Tables give the ionization energy of gadolinium as 6.15 eV. What is the ionization energy of germanium? It is 7.90 eV.